DFT results

GGA-PBEsol run on Al11Co [P-3m1], substitutional Ga on the Co site, 1 in 4 finished: lattice constant a = 2.814 angstrom, unit-cell parameter c = 27.33 angstrom, mean distance between the dopant and its 6 nearest neighbours = 2.571 angstrom, ΔV_atom/V_atom = 0.802 %
r²SCAN run on MgPdGa [P-6m2] finished: lattice constant a = 4.360 angstrom, unit-cell parameter c = 2.982 angstrom
r²SCAN run on ZnAg2GeTe4 [I-42m] finished: lattice constant a = 6.149 angstrom, unit-cell parameter c = 12.96 angstrom
HSE run on NiSrF6 [R-3] finished: lattice constant a = 5.259 angstrom, unit-cell parameter c = 14.39 angstrom, volumetric mass density = 3.761 g/cc, average nearest-neighbor distance ⟨d_NN⟩ = 1.857 angstrom
r²SCAN run on CdAu3Sc4 [R-3m], at 3 GPa finished: lattice constant a = 4.780 angstrom, unit-cell parameter c = 23.51 angstrom, volumetric mass density = 9.460 g/cc, average nearest-neighbor distance ⟨d_NN⟩ = 2.864 angstrom, mean Cd-site bond distance (CN = 14) = 3.106 angstrom
LDA run on orthorhombic bismuth orthoniobate finished: lattice constant a = 5.621 angstrom, unit-cell edge length b = 11.558 angstrom, unit-cell parameter c = 4.939 angstrom [measured: a = 5.683, b = 11.717, c = 4.985 Å (diffraction, on the paper's own axes)]
HSE run on Mg4Ge3Se5Te2 [R3m] finished: lattice constant a = 4.007 angstrom, unit-cell parameter c = 68.46 angstrom, volumetric mass density = 5.052 g/cc, average nearest-neighbor distance ⟨d_NN⟩ = 2.804 angstrom, minimum distance from Se to its nearest neighbors = 2.767 angstrom, d_max from Se to its first coordination shell = 2.837 angstrom
HSE run on SnPtO4 [I41md], S substituting for O (next to 1 Pt and 2 Sn), 1 in 16 finished: lattice constant a = 6.644 angstrom, unit-cell parameter c = 6.414 angstrom, mean distance between the dopant and its 3 nearest neighbours = 2.285 angstrom, ΔV_atom/V_atom = 3.872 %
r²SCAN run on Ba2Fe2OS2F2 [I4/mmm] finished: lattice constant a = 4.104 angstrom, unit-cell parameter c = 19.23 angstrom, volumetric mass density = 5.171 g/cc, average nearest-neighbor distance ⟨d_NN⟩ = 2.429 angstrom [measured: a = 4.124, c = 19.088 Å (diffraction)]
PBE0 run on rhombohedral antimony(III) iodide finished: lattice constant a = 7.833 angstrom, unit-cell parameter c = 22.743 angstrom [measured: a = 7.48 Å (BiI3 type)]
BEEF-vdW run on Sn2Na3ClF6 [R-3c] finished: lattice constant a = 5.884 angstrom, unit-cell parameter c = 45.359 angstrom [measured: a = 5.741, c = 43.503 Å (296 K, X-ray diffraction)]
r²SCAN run on Cu2YMg [P6_3/mmc] finished: lattice constant a = 4.515 angstrom, unit-cell parameter c = 8.386 angstrom, volumetric mass density = 5.389 g/cc, average nearest-neighbor distance ⟨d_NN⟩ = 2.739 angstrom, minimum distance from Mg to its nearest neighbors = 2.712 angstrom, d_max from Mg to its first coordination shell = 2.712 angstrom